Simulation summary

With DFT-r2SCAN, we obtain for Ca5ZnGa4 in P4/mmm an E_above_hull of 60 meV atom⁻¹, a cohesive energy Ec of 2.76 eV per atom, a density of states at the Fermi energy of 0.46 per eV per atom, a γ_band of 10.9 mJ/(mol K²) and a mass density of 3.72 g/cm³.
With a learned potential, harmonic, at constant volume, without any electrons' part, on a structure that the potential relaxed and DFT didn't, we obtain for Ga8Sb7As in F-43m a harmonic vibrational heat capacity at T = 298 K using a machine-learning force field (MLFF) of 378 J/(mol K).
Calculations on Sc₆FeCo in I4/mmm with DFT-r2SCAN yield an E_above_hull of 69 meV atom⁻¹, a cohesive energy Ec of 4.24 eV per atom, a density of states at the Fermi energy of 0.63 per eV per atom, a γ_band of 11.84 mJ/(mol K²) and a mass density of 3.88 g/cm³.
With DFT-r2SCAN, we obtain for Hf₉InSn₂ in P4/mmm an E_above_hull of 17 meV atom⁻¹, a cohesive energy Ec of 5.75 eV per atom, a density of states at the Fermi energy of 0.58 per eV per atom, a γ_band of 16.3 mJ/(mol K²), a mass density of 12.59 g/cm³ and a formation energy with SOC of -0.237 eV per atom.
In the lab, Mn3Si (Fm-3m) shows a Sommerfeld coefficient of 68.8 mJ/(mol K²) (roughly, at low temperatures, from the heat capacity, on a polycrystal). Calculations on Mn₃Si (trimanganese silicide) in Pm3̄n (at 2 GPa) with PBEsol+DMFT yield an electronic specific heat coefficient Cel/T of 32.556 mJ/(mol K²).
With r2SCAN+rVV10, we obtain for AuSb₂Te in R3̄m an E_above_hull of 60 meV atom⁻¹, a cohesive energy Ec of 3.01 eV per atom, a density of states at the Fermi energy of 0.50 per eV per atom, a γ_band of 4.76 mJ/(mol K²), a mass density of 8.99 g/cm³ and a formation energy with SOC of -0.040 eV per atom.
Calculations on TaRhCo in P6₃/mmc with PBEsol+DMFT yield an electronic specific heat coefficient Cel/T of 8.913 mJ/(mol K²).
With PBEsol+DMFT, we obtain for MoPt2 in Immm (-3% uniaxial strain along [010]) an electronic specific heat coefficient Cel/T of 4.701 mJ/(mol K²).
Calculations on YSn₂Te₄ in Cmcm with r2SCAN+rVV10 yield an E_above_hull of 86 meV atom⁻¹, a cohesive energy Ec of 3.72 eV per atom, a density of states at the Fermi energy of 0.41 per eV per atom, a γ_band of 6.86 mJ/(mol K²), a mass density of 6.21 g/cm³ and a formation energy with SOC of -0.675 eV per atom.
With DFT-r2SCAN, we obtain for SrNiPu2N4 in Cmcm an E_above_hull of 0.0 meV atom⁻¹, a cohesive energy Ec of 5.13 eV per atom, a density of states at the Fermi energy of 0.36 per eV per atom, a γ_band of 6.80 mJ/(mol K²), a mass density of 9.90 g/cm³ and a formation energy with SOC of -1.170 eV per atom.
With DFT-r2SCAN, we obtain for YNi2Cu4 in I4/mmm an E_above_hull of 69 meV atom⁻¹, a cohesive energy Ec of 4.28 eV per atom, a density of states at the Fermi energy of 0.43 per eV per atom, a γ_band of 7.14 mJ/(mol K²) and a mass density of 8.21 g/cm³.
With DFT-r2SCAN, we obtain for CaAg2Au9 in R-3m an E_above_hull of 52 meV atom⁻¹, a cohesive energy Ec of 3.42 eV per atom, a density of states at the Fermi energy of 0.28 per eV per atom, a γ_band of 8.0 mJ/(mol K²), a mass density of 14.18 g/cm³ and a formation energy with SOC of -0.211 eV per atom.
With DFT-r2SCAN, we obtain for HfNbRh₆ in P4/mmm an E_above_hull of 0.0 meV atom⁻¹, a cohesive energy Ec of 6.37 eV per atom, a density of states at the Fermi energy of 0.55 per eV per atom, a γ_band of 10.48 mJ/(mol K²), a mass density of 12.54 g/cm³ and a formation energy with SOC of -0.688 eV per atom.
With r2SCAN, quasi-harmonic to first order, at constant pressure, with the electrons' part, if any, we obtain for Pt₂TiO₆ in P4₂/mnm a constant-pressure heat capacity Cp at room temperature computed with the r2SCAN functional of 161.1 J/(mol K).
With DFT-r2SCAN, we obtain for Ti₂TaPd in P4/mmm an E_above_hull of 25 meV atom⁻¹, a cohesive energy Ec of 5.67 eV per atom, a density of states at the Fermi energy of 0.81 per eV per atom, a γ_band of 7.68 mJ/(mol K²), a mass density of 9.70 g/cm³ and a formation energy with SOC of -0.320 eV per atom.
Calculations on HfNbNiGe₂ in C2/m with DFT-r2SCAN yield an E_above_hull of 61 meV atom⁻¹, a cohesive energy Ec of 5.65 eV per atom, a density of states at the Fermi energy of 0.46 per eV per atom, a γ_band of 5.40 mJ/(mol K²), a mass density of 10.06 g/cm³ and a formation energy with SOC of -0.606 eV per atom.
With DFT-r2SCAN, we obtain for TiPd₁₂Sn₃ in P4/mmm an E_above_hull of 0.0 meV atom⁻¹, a cohesive energy Ec of 4.52 eV per atom, a density of states at the Fermi energy of 0.23 per eV per atom, a γ_band of 8.8 mJ/(mol K²), a mass density of 11.11 g/cm³ and a formation energy with SOC of -0.537 eV per atom.
With DFT-r2SCAN, we obtain for Mn₂RhS₄ in C2/m an E_above_hull of 75 meV atom⁻¹, a cohesive energy Ec of 4.20 eV per atom, a density of states at the Fermi energy of 0.19 per eV per atom, a γ_band of 3.15 mJ/(mol K²) and a mass density of 4.82 g/cm³.
With DFT-r2SCAN, we obtain for Ti₃In₅ in P2₁/m an E_above_hull of 170 meV atom⁻¹, a cohesive energy Ec of 3.34 eV per atom, a density of states at the Fermi energy of 0.54 per eV per atom, a γ_band of 10.08 mJ/(mol K²) and a mass density of 7.31 g/cm³.
Experimentally, As2S3 (P21/c) has a standard entropy of 163.6 J/(mol K) (orpiment, 298 K). Calculations on orpiment (diarsenic trisulfide) (As2S3) with r2SCAN+rVV10 yield a phonon entropy at 50 K of 20.5 J/(mol K), a phonon entropy at 100 K of 54.5 J/(mol K), a phonon entropy at 200 K of 113.5 J/(mol K), a phonon entropy at 298 K of 156.0 J/(mol K), a phonon entropy at 600 K of 238.5 J/(mol K) and a phonon entropy at 1000 K of 301.0 J/(mol K).
Calculations on Sc6Bi5Te in C2/m with r2SCAN+rVV10 yield an E_above_hull of 5 meV atom⁻¹, a cohesive energy Ec of 4.32 eV per atom, a density of states at the Fermi energy of 0.26 per eV per atom, a γ_band of 7.3 mJ/(mol K²), a mass density of 7.53 g/cm³ and a formation energy with SOC of -0.928 eV per atom.
Calculations on ordered GaSb₀.₁₂₅As₀.₈₇₅ in F4̄3m with r2SCAN+rVV10, quasi-harmonic to first order, at constant pressure, with the electrons' part, if any yield a constant-pressure heat capacity Cp at room temperature computed with the r2SCAN functional of 46.8 J/(mol K).
Calculations on CrRhNi2 in F222 (+1.2% biaxial strain in the (001) plane) with PBEsol+DMFT yield an electronic specific heat coefficient Cel/T of 36.884 mJ/(mol K²).
Experimentally, NbS2 (phase not stated) has a Sommerfeld coefficient of 10.71 mJ/(mol K²). Calculations on 3R-niobium(IV) sulfide (NbS2) with PBEsol+DMFT yield an electronic specific heat coefficient Cel/T of 7.455 mJ/(mol K²).